DFT results

1. rutile FeF2: AM05 elastic constant C33 156 GPa, elastic constant C44 98.8 GPa, elastic constant C66 34.7 GPa [experiment: C33 173.2 GPa (298 K)]
2. Nb4Fe3(0001) surface (space group P6/mmm): r2SCAN surface energy 2.58 J/m²
3. K3CrRh2Se6 (space group C2/m): r2SCAN energy above hull 12 meV/atom, cohesive energy 3.62 eV/atom, density 5.09 g/cm³
4. K3La2PrO6 (space group C2/m): HSE06 (remark: 4f levels left out) computed band gap 5.18 eV
5. Ta4Nb2Au3C3 (space group C2/c): r2SCAN mean Bader basin volume (Ta) 12.9 Å³, mean Bader basin volume (Nb) 12.8 Å³, mean Bader basin volume (Au) 22.3 Å³, mean Bader basin volume (C) 11.1 Å³
6. Sc3RhGa2 (space group P4/mmm): r2SCAN width of hyperbolic range 0.00 eV, mean interband ε2 from 800 to 2500 nm 28
7. Y2NiSe (space group Cmcm): r2SCAN states at the Fermi level per eV per atom of its element (Y 4d) 0.96, states at the Fermi level per eV per atom of its element (Ni 3d) 0.51, states at the Fermi level per eV per atom of its element (Se 4p) 0.084
8. LuYO2(O2) (space group Cm), chlorine-for-oxygen substitution, site 2a at 0.59 0 0.78, in equilibrium with the phases into which the crystal would decompose: r²SCAN with HSE06 band edges formation energy with Fermi level at valence band top (charge +1) 1.71 eV, formation energy with Fermi level at valence band top (charge 0) 3.95 eV, formation energy with Fermi level at valence band top (charge -1) 6.60 eV
9. CaRhP (space group P-6m2): LDA mean Fermi velocity 4.688 10⁵ m/s, shear modulus (Hill average) 39.23 GPa, Young's modulus (Hill average) 104.7 GPa, elastic constant C11 216.1 GPa, elastic constant C12 146.4 GPa, elastic constant C13 60.35 GPa
10. La12Ga6C (space group R-3): r2SCAN energy of formation -0.43 eV per atom
11. HfRuIrGa (space group F-43m), at 300 K: r2SCAN frequency below which heat is carried in 100 nm grains (50%) 102 cm-1, frequency below which heat is carried in 100 nm grains (90%) 175 cm-1
12. HfRhIn5 (space group P4/mmm): r2SCAN interband ε2 (0.5 eV) 41, interband ε2 (0.75 eV) 27, interband ε2 (1 eV) 22, interband ε2 (1.25 eV) 25, interband ε2 (1.5 eV) 24, interband ε2 (2 eV) 21